First-principles data

With r²SCAN, we obtain for rhombohedral Al3Ca2Si (space group R-3m, rhombohedral) a R at λ = 450 nm of 56 %, a R at λ = 550 nm of 57 %, a R at λ = 633 nm of 61 % and a R at λ = 650 nm of 62 %.
Calculations on hexagonal HfMn2 (space group P6_3/mmc, hexagonal) with PBEsol+DMFT at 600 K with a fixed double counting, paramagnetic yield an E_g (DMFT, paramagnetic) of 0.0 eV, a DMFT mass enhancement 1/Z of 2.72, a DMFT electronic specific heat coefficient per formula unit of 35.2 mJ/(mol K²), a largest instantaneous local magnetic moment along one axis from DMFT of 2.57 Bohr magnetons and a maximum persistent local magnetic moment along one axis in the paramagnetic state (DMFT) of 1.49 Bohr magnetons.
Calculations on orthorhombic Ag3O4V (space group Pmn2_1, orthorhombic) with r²SCAN yield a volume of 14.7 Å³/atom. In experiments on Ag3O4V (C2/c), the volume is 14.55 Å³/atom (153 K, diffraction).
Calculations on NbO-type NW (-1% biaxial strain in the (001) plane) with r²SCAN yield a volumetric mass density of 14.53 g cm⁻³, an average nearest-neighbor distance of 2.030 angstrom, a minimum distance from W to its nearest neighbors of 2.030 angstrom, a longest W bond length in the first coordination shell of 2.057 angstrom and a strain along the (001) plane normal of 0.350 %. When unstrained NW (hexagonal, P-6m2) is measured, the density is 15940 kg/m³, or 15.94 g/cm³.
With r²SCAN, we obtain for monoclinic C3Cr2Ge3Ta4 (space group C2/c, monoclinic) a Ta 5d orbital occupancy per atom of 3.9, a centroid of the occupied Ta 5d PDOS (E_F = 0) of -3.79 eV, a Cr 3d orbital occupancy per atom of 5.0, a centroid of the occupied Cr 3d PDOS (E_F = 0) of -2.54 eV, a Ge 4s orbital occupancy per atom of 1.4 and a centroid of the occupied Ge 4s PDOS (E_F = 0) of -9.26 eV.
Calculations on free holes in monoclinic Cu2HgSe3SnTe (space group Cm, monoclinic) with r2SCAN + spin-orbit coupling (remark: The undoped crystal's own electrons and holes change the coefficient by 10 μV/K or more up to 10²⁰ per cm³ at 300 K, up to 10²⁰ at 600 K and up to 10²⁰ at 900 K, and the second set's often at heavier doping and lower temperature too. Those values, of which some even have their sign reversed, hang on the overlap, and on giving electrons and holes the same relaxation time. r2SCAN can close a real gap) yield a Seebeck coefficient at 300 K and a carrier concentration of 1e+18 cm⁻³ of -20 μV/K, a Seebeck coefficient at 300 K and a carrier concentration of 1e+19 cm⁻³ of 6 μV/K, a Seebeck coefficient at 300 K and a carrier concentration of 1e+20 cm⁻³ of 95 μV/K and a Seebeck coefficient at 300 K and a carrier concentration of 1e+21 cm⁻³ of 54 μV/K.
Calculations on free holes in hexagonal BaCuSb (space group P6_3/mmc, hexagonal) with r2SCAN + spin-orbit coupling (remark: The undoped crystal's own electrons and holes change the coefficient by 10 μV/K or more up to 10²⁰ per cm³ at 300 K, up to 10²⁰ at 600 K and up to 10²⁰ at 900 K, and the second set's often at heavier doping and lower temperature too. Those values, of which some even have their sign reversed, hang on the overlap, and on giving electrons and holes the same relaxation time. r2SCAN can close a real gap. HSE06 gives these bands no gap) yield a Seebeck coefficient at 900 K and a carrier concentration of 1e+19 cm⁻³ of 7 μV/K, a Seebeck coefficient at 900 K and a carrier concentration of 1e+20 cm⁻³ of 37 μV/K and a Seebeck coefficient at 900 K and a carrier concentration of 1e+21 cm⁻³ of 58 μV/K.
With rVV10, we obtain for a 2D slab of NiO2 (two layers, parallel, O over a deeper O) a bilayer binding energy of 0.387 J/m².